Calculated properties

crystal, symmetry, case, functional, remark, result, lab value
Ba2RhSbN, P4/mmm, -, r2SCAN+rVV10, -, interband ε2 (0.5 eV) 21; interband ε2 (0.75 eV) 14; interband ε2 (1 eV) 13; interband ε2 (1.25 eV) 6.9; interband ε2 (1.5 eV) 5.5; interband ε2 (2 eV) 4.3, -
Ca4SiN4, P21/c, vacancy on the Si sublattice, r2SCAN with HSE06 band edges, -, transition level above valence band (-1/-2) 2.13 eV; transition level below conduction band (-1/-2) 0.34 eV, -
Gd2SeI2, R-3m, -, Boltzmann equation in r2SCAN+rVV10, -, "share of the lattice thermal conductivity that is tunnelling between modes at 300 K by the Boltzmann equation in r2SCAN 1.23 %; mean width of the phonons, as a share of their frequency, at 300 K by the Boltzmann equation in r2SCAN 0.76 %", -
Sr3Pa2PuAs6, C2/m, -, r2SCAN+rVV10, -, net moment 0.50 μB/atom, -
Ca3SnF2 (calcium tin fluoride), Cmcm, -, HSE06 + spin-orbit coupling, -, undoped carriers of each sign (900 K) 5.1e+16 per cm³, -
AgAsSeO6, P312, -, r2SCAN, without LO-TO splitting, top optical phonon 722 cm-1, -
Sm3CuSnS7 (samarium copper tin sulfide), P63, Mössbauer hyperfine parameters of 119Sn, r2SCAN, -, isomer shift against CaSnO3 or SnO2 (Sn) 1.35 mm/s; quadrupole splitting (Sn) 0.24 mm/s; field gradient Vzz (Sn) -2.95 ×10²¹ V/m²; field gradient's asymmetry (Sn) 0.00, -
C22H18CuEr2N2O18, P-1, -, r2SCAN+rVV10, -, shear modulus 10.1 GPa; Young's modulus 26.3 GPa; Poisson ratio 0.30; density 2.64 g/cm³; hydrostatic bulk modulus 18.5 GPa; universal anisotropy index 2.8, -
Sc2Ni3Si (scandium nickel silicide), P63/mmc, -, r2SCAN, -, volume 13.6 Å³/atom, -
NaSi3BO8, P-1, -, r2SCANh, -, bulk modulus 77 GPa, "bulk modulus = 68.7 GPa (triclinic feldspar, B ordered in T1o, high-pressure powder X-ray diffraction)"
ordered Ba0.75Ca0.25O, Amm2, conduction electrons, r2SCAN + spin-orbit coupling, -, Seebeck coefficient at 600 K (doping 1e+18 per cm³) -581 μV/K; Seebeck coefficient at 600 K (doping 1e+19 per cm³) -385 μV/K; Seebeck coefficient at 600 K (doping 1e+20 per cm³) -205 μV/K; Seebeck coefficient at 600 K (doping 1e+21 per cm³) -91 μV/K, -
Y (0001)/1L-α-In2Se3 (tetrahedral In down) junction, -, -, r2SCAN+rVV10, the sheet didn't stay whole, unrelaxed work of separation 5.562 J/m²; spacing 1.92 Å; work function of the contact 3.380 eV; change of vacuum level on adding the sheet 1.837 eV, -
CaYMg6 intermetallic, Amm2, -, r2SCAN, -, field gradient Vzz (Ca) -0.64 ×10²¹ V/m²; field gradient's asymmetry (Ca) 0.90; quadrupole coupling size (Ca) 0.633 MHz; highest NQR line (Ca) 0.124 MHz; field gradient Vzz (Y) 4.19 ×10²¹ V/m²; field gradient's asymmetry (Y) 0.24, -
AgHC2O2, P21/c, -, r2SCAN+rVV10, -, volume 10.7 Å³/atom, "volume = 11.26 Å³/atom (293 K, diffraction)"
TiCu2 intermetallic, P6/mmm, -, WC, -, density of states within about 0.4 eV of the Fermi level 0.723 states/eV per atom, -
CaGdTiTaO7, Imma, (011) facet, r2SCAN, -, surface energy 1.29 J/m2, -